DFT results

## lanthanum fluoride selenide (LaSeF) (space group Pnma, no. 62)
r²SCAN+rVV10 results
bandgap pressure coefficient α_P: 18.0 meV/GPa
theoretical ∂E_g/∂(ln V): -1.12 eV
hydrostatic bulk modulus: 62.2 GPa

## scandium oxyorthosilicate (Sc2SiO5) (space group I41/amd, no. 141)
r²SCAN results
bandgap pressure coefficient α_P: 13.2 meV/GPa
theoretical ∂E_g/∂(ln V): -2.30 eV
theoretical V(∂E_g^dir/∂V): -2.60 eV
hydrostatic bulk modulus: 174 GPa

## Pt2BaP3 (space group P21/c, no. 14)
r²SCAN results
bandgap pressure coefficient α_P: 3.3 meV/GPa
theoretical ∂E_g/∂(ln V): -0.29 eV
theoretical V(∂E_g^dir/∂V): 0.19 eV
hydrostatic bulk modulus: 89.1 GPa

## CeKCl5 (space group C2/c, no. 15)
r²SCAN+rVV10 results
bandgap pressure coefficient α_P: -83.9 meV/GPa
theoretical ∂E_g/∂(ln V): 0.50 eV
theoretical V(∂E_g^dir/∂V): 0.47 eV
hydrostatic bulk modulus: 5.9 GPa

## BaPtS2O8 (space group C2/m, no. 12)
r²SCAN results
bandgap pressure coefficient α_P: -21.7 meV/GPa
theoretical ∂E_g/∂(ln V): 0.46 eV
theoretical V(∂E_g^dir/∂V): 0.44 eV
hydrostatic bulk modulus: 21.2 GPa

## Nb2O3 (space group R-3)
r²SCAN results
bandgap pressure coefficient α_P: 8.9 meV/GPa
theoretical ∂E_g/∂(ln V): -1.38 eV
theoretical V(∂E_g^dir/∂V): 0.13 eV
hydrostatic bulk modulus: 155 GPa

## orthorhombic copper cadmium germanium sulfide
r²SCAN results
bandgap pressure coefficient α_P: 54.9 meV/GPa
theoretical ∂E_g/∂(ln V): -4.18 eV
theoretical V(∂E_g^dir/∂V): -4.18 eV
hydrostatic bulk modulus: 76.2 GPa

## C10H8CdCl2N2 (space group C2/c, no. 15)
r²SCAN+rVV10 results
bandgap pressure coefficient α_P: -147 meV/GPa
theoretical ∂E_g/∂(ln V): 2.09 eV
theoretical V(∂E_g^dir/∂V): 2.46 eV
hydrostatic bulk modulus: 14.3 GPa

## rutile-type vanadium(II) fluoride
r²SCAN+U results
bandgap pressure coefficient α_P: -0.9 meV/GPa
theoretical ∂E_g/∂(ln V): 0.10 eV
theoretical V(∂E_g^dir/∂V): -0.03 eV
normalized volume derivative of the magnetic moment, (V/M)(dM/dV): 0.07
hydrostatic bulk modulus: 106 GPa

## antimony telluride (Sb2Te3) (space group P-3m1, no. 164)
r²SCAN+rVV10 results
bandgap pressure coefficient α_P: -158 meV/GPa
theoretical ∂E_g/∂(ln V): 4.56 eV
theoretical V(∂E_g^dir/∂V): 3.53 eV
hydrostatic bulk modulus: 28.8 GPa
observed: Sb2Te3 (R-3m): bulk modulus 40 GPa (equation of state with B' = 4.0)

## Ga2MgF6 (space group C2/c, no. 15)
r²SCAN results
bandgap pressure coefficient α_P: 119 meV/GPa
theoretical ∂E_g/∂(ln V): -2.79 eV
theoretical V(∂E_g^dir/∂V): -2.69 eV
hydrostatic bulk modulus: 23.4 GPa

## V2ZrSrO8 (space group C2/m, no. 12)
r²SCAN results
bandgap pressure coefficient α_P: 19.6 meV/GPa
theoretical ∂E_g/∂(ln V): -0.93 eV
theoretical V(∂E_g^dir/∂V): -1.35 eV
hydrostatic bulk modulus: 47.5 GPa

## CuBa2O2I (space group P21/m, no. 11)
r²SCAN+rVV10 results
bandgap pressure coefficient α_P: -28.8 meV/GPa
theoretical ∂E_g/∂(ln V): 0.92 eV
theoretical V(∂E_g^dir/∂V): 0.96 eV
hydrostatic bulk modulus: 32.0 GPa

## Tl2Cu(SO4)2·6H2O (space group P21/c)
r²SCAN results
bandgap pressure coefficient α_P: -73.8 meV/GPa
theoretical ∂E_g/∂(ln V): 2.01 eV
theoretical V(∂E_g^dir/∂V): 1.96 eV
hydrostatic bulk modulus: 27.2 GPa

## Ti7Br16 (space group P21/c, no. 14)
r²SCAN+U+rVV10 results
bandgap pressure coefficient α_P: 9.7 meV/GPa
theoretical ∂E_g/∂(ln V): -0.20 eV
normalized volume derivative of the magnetic moment, (V/M)(dM/dV): 0.11
hydrostatic bulk modulus: 20.2 GPa

## AuLaBaO3 (space group Cmcm, no. 63)
r²SCAN results
bandgap pressure coefficient α_P: 31.9 meV/GPa
theoretical ∂E_g/∂(ln V): -1.61 eV
theoretical V(∂E_g^dir/∂V): -1.00 eV
hydrostatic bulk modulus: 50.5 GPa

## Ca2FeVO6 (space group P21/c)
r²SCAN+U results
bandgap pressure coefficient α_P: -4.6 meV/GPa
theoretical ∂E_g/∂(ln V): 0.85 eV
theoretical V(∂E_g^dir/∂V): 0.79 eV
normalized volume derivative of the magnetic moment, (V/M)(dM/dV): 0.09
hydrostatic bulk modulus: 183 GPa

## lead titanate (PbTiO3) (space group P2/c, no. 13)
r²SCAN results
bandgap pressure coefficient α_P: -1.9 meV/GPa
theoretical ∂E_g/∂(ln V): 0.09 eV
theoretical V(∂E_g^dir/∂V): 0.53 eV
hydrostatic bulk modulus: 43.9 GPa
observed: PbTiO3 (tetragonal perovskite, P4mm): bulk modulus 82.4 GPa (Birch-Murnaghan fit, K0' assumed 4.0, X-ray diffraction compression)

## Ca3SiO4Br2 (space group P-1)
r²SCAN results
bandgap pressure coefficient α_P: 91.6 meV/GPa
theoretical ∂E_g/∂(ln V): -4.78 eV
theoretical V(∂E_g^dir/∂V): -4.78 eV
hydrostatic bulk modulus: 52.2 GPa

## NaO2 (space group Pnnm)
r²SCAN results
bandgap pressure coefficient α_P: -2.7 meV/GPa
theoretical ∂E_g/∂(ln V): 0.09 eV
theoretical V(∂E_g^dir/∂V): 0.17 eV
normalized volume derivative of the magnetic moment, (V/M)(dM/dV): 0.20
hydrostatic bulk modulus: 33.6 GPa

## KNaTeO3·3H2O (space group P31c, no. 159)
r²SCAN results
bandgap pressure coefficient α_P: 28.0 meV/GPa
theoretical ∂E_g/∂(ln V): -0.80 eV
theoretical V(∂E_g^dir/∂V): -0.88 eV
hydrostatic bulk modulus: 28.6 GPa

## TiGeO4 (space group P21/c, no. 14)
r²SCAN results
bandgap pressure coefficient α_P: 5.7 meV/GPa
theoretical ∂E_g/∂(ln V): -1.38 eV
theoretical V(∂E_g^dir/∂V): -1.38 eV
hydrostatic bulk modulus: 240 GPa

## NiMg6O8 (space group Fm-3m, no. 225)
r²SCAN+U results
bandgap pressure coefficient α_P: 1.0 meV/GPa
theoretical ∂E_g/∂(ln V): -0.16 eV
theoretical V(∂E_g^dir/∂V): -0.90 eV
hydrostatic bulk modulus: 155 GPa

## C20H22O4 (space group C2)
r²SCAN+rVV10 results
bandgap pressure coefficient α_P: -66.3 meV/GPa
theoretical ∂E_g/∂(ln V): 0.77 eV
theoretical V(∂E_g^dir/∂V): 0.66 eV
hydrostatic bulk modulus: 11.6 GPa